Q: What does r2SCAN give for Sc2Pd9In (space group P4/mmm)?
A: The volume is 15.8 Å³/atom.

Q: What does PET-OMat-S (machine-learned potential) give for hcp Co (space group P6₃/mmc) (shear strain of +1.5% between the [1-100] and [0001] directions)?
A: The lowest optical phonon at the zone centre (negative if imaginary) is 152.8 cm⁻¹.

Q: What does r2SCAN+SOC give for Hg4CdS5 (space group P3m1) (remark: The undoped crystal's own electrons and holes change the coefficient by 10 μV/K or more up to 10¹⁹ per cm³ at 300 K, up to 10²⁰ at 600 K and up to 10²⁰ at 900 K, and the second set's often at heavier doping and lower temperature too. Those values, of which some even have their sign reversed, hang on the gap, and on giving electrons and holes the same relaxation time. r2SCAN usually makes a gap too narrow)?
A: The undoped conductivity over relaxation time (300 K) is 0.23 ×10¹⁸ per Ω m s, the undoped conductivity over relaxation time (600 K) is 0.90 ×10¹⁸ per Ω m s and the undoped conductivity over relaxation time (900 K) is 1.8 ×10¹⁸ per Ω m s.

Task: estimate the SevenNet-l3i5 (machine-learned potential) result for the (100) surface of Ca3Y (space group P4/nmm) (9.4 Å film).
Answer: surface energy 0.38 J/m2

Task: estimate the r2SCAN result for TiV₃C₂As₂ (space group P3m1).
Answer: absorption of a small sphere in water (400 to 700 nm) 15 μm²/μm³ and absorption of a small sphere in water (700 to 1350 nm) 4.3 μm²/μm³

Q: What does r2SCAN+SOC give for free holes in rhombohedral KNbO₃ (space group R3m)?
A: The Seebeck coefficient at 600 K (doping 1e+18 per cm³) is 819 μV/K, the Seebeck coefficient at 600 K (doping 1e+19 per cm³) is 621 μV/K, the Seebeck coefficient at 600 K (doping 1e+20 per cm³) is 423 μV/K and the Seebeck coefficient at 600 K (doping 1e+21 per cm³) is 226 μV/K.

Task: estimate the r2SCAN result for YAsO₃ (space group R3m).
Answer: depth of the self-trapped hole's level 1.89 eV and hole self-trapping energy 0.829 eV

Q: What does r2SCAN give for BaZnF₄ (space group I4₁/a)?
A: The r2SCAN gap without the coupling is 5.88 eV.

Task: estimate the r2SCAN+rVV10 result for Fm-3m YB₁₂(111)/Fm-3m Mg₂Ge(111).
Answer: shortest distance across 2.23 Å

Task: estimate the PBEsol result for AgAlS₂ (space group P3m1) (-1% [11-20] uniaxial strain).
Answer: volume 17.8 Å³/atom
Measurements on unstrained AgAlS2 (P3m1) find a volume of 18.14 Å³/atom (diffraction).

Q: What does r2SCAN+rVV10 give for BaGeSe₃ (space group Cmce)?
A: The rms displacement along one axis at 298 K (Ba) is 0.133 Å, the rms displacement along one axis at 298 K (Ge) is 0.110 Å and the rms displacement along one axis at 298 K (Se) is 0.125 Å.

Task: estimate the r2SCAN result for RbBrF2 (space group P63/mmc).
Answer: energy above hull 0.0 meV/atom, cohesive energy 2.83 eV/atom and density 3.13 g/cm³

Q: What does r2SCAN+U give for CrGeRuO6 (space group P42nm)?
A: The field gradient Vzz (Cr) is -0.60 ×10²¹ V/m², the field gradient's asymmetry (Cr) is 0.56, the quadrupole coupling size (Cr) is 2.19 MHz, the highest NQR line (Cr) is 1.15 MHz, the field gradient Vzz (Ge) is -2.63 ×10²¹ V/m² and the field gradient's asymmetry (Ge) is 0.50.

Task: estimate the PBEsol result for NaBaAgGeS₄ (space group I-4) (remark: doubtful).
Answer: electron effective mass 0.28 m_e

Task: estimate the r2SCAN result for V₂ZnC MAX phase.
Answer: quadrupole coupling size (Zn) 20.2 MHz, highest NQR line (Zn) 6.05 MHz, field gradient Vzz (C) 0.19 ×10²¹ V/m² and field gradient's asymmetry (C) 0.00

Task: estimate the r2SCAN result for TiPt₅Sb (space group P4/mmm).
Answer: sunlight absorbed by an opaque piece 38 %, daylight through a 10 nm film 9 % and mean interband ε2 from 800 to 2500 nm 35